W2B2Se5S (space group P3m1) / rev-vdW-DF2 / V/N 18.3 Å3/atom
monoclinic Be2BrF3 (space group No. 4) / r²SCAN / magnetic moment per atom 0.00 μB/atom
dolomite-type MgCdC2O6 / r²SCAN (remark: doubtful: it includes the strain energy of another functional's geometry) / ΔE_f -1.90 eV/atom
3R-MoS2 (space group No. 160), freestanding sheet, 1 ML / PET-MAD-S 1.6+D3(BJ) (machine-learned potential) / cleavage energy E_cl 0.47 J/m2
double perovskite Ba2ScTaO6 (space group Fm-3m), temperature: 300, carriers: electrons, doping: 19 / AMSET in r2SCAN with spin-orbit coupling / μ_n at 300 K from AMSET 54 cm² V⁻¹ s⁻¹ / thermoelectric power from AMSET for 10¹⁹ electrons/cm³ at 300 K -276 uV/K
In2GaAlAs4 (space group P-42m), on the lattice of In2GaAlSb4 / PBEsol / ⟨d_NN⟩ 2.706 Å / average As-site bond length (4 nearest neighbors) 2.741 Å
matlockite-type CaFCl / r2SCAN0 / calculated band gap E_g 8.37 eV
WGeSi (space group Fdd2) / r²SCAN / ΔE_f 0.09 eV/atom
rhombohedral NbMoC2 (space group No. 166) / PBE / calculated band gap E_g 0.00 eV
tetragonal B2PN (space group No. 115) / PET-OMat-S (machine-learned potential) / lattice thermal conductivity (κ_xx + κ_yy + κ_zz)/3 at 300 K 89.89 W/(m·K) / lattice contribution to the thermal conductivity normal to the c axis at 300 K 92.39 W/(m·K) / κ_L,c(300 K) 84.87 W/(m·K) / average κ_L at 300 K (isotopically pure) 94.55 W/(m·K)
triclinic GeB4O7 (space group No. 1) / r²SCAN / V/N 8.5 Å3/atom
rock-salt ZrC (space group No. 225) / LDA / V/N 12.6 Å3/atom; vs lab value: volume 12.98 Å³/atom (298 K, diffraction)